Simulation summary

Experimentally, RbZn4As3 (P4/mmm) has a band gap of 0.58 eV (polycrystal, Arrhenius fit of intrinsic resistivity above 595 K). Calculations on RbZn₄As₃ (P4/mmm) with HSE06 yield a calculated bandgap energy of 0.7 eV.
With r2SCAN shifted to the HSE06 gap, we obtain for chalcopyrite BeSiN₂ a threshold energy for direct absorption of 1 per micrometer of 6.12 eV, a calculated offset of the absorption onset above the band gap of 1.25 eV, a threshold energy for direct absorption of 10 per micrometer of 7.34 eV, a direct-transition absorption coefficient α(589 nm) of 0.00 per μm and an ideal solar cell efficiency η (thickness L = 0.5 μm, direct absorption) of 0.0 %.
Calculations on IrAgCu₃ (Cm) (+2.4% biaxial strain in the (001) plane) with PBEsol yield a density of states N(E) averaged over approximately E_F ± 0.2 eV of 0.566 states/eV per atom, a strain energy E_s of 16.86 meV atom⁻¹ and an average in-plane stress (tensile positive) of 7.990 GPa.
Calculations on BaAg(SeO3)2 (C2/c) with r2SCAN yield a m*_DOS (electrons) of 8.1 mₑ, a conduction band effective density of states N_c at 300 K of 5.8e+20 per cm³, a spacing of the two lowest conduction bands in the spin channel of the CBM of 0.00 eV, an effective mass (holes) of 15 mₑ, a hole DOS mass m_dh of 11 mₑ and a 300 K effective density of valence-band states N_V of 9e+20 per cm³.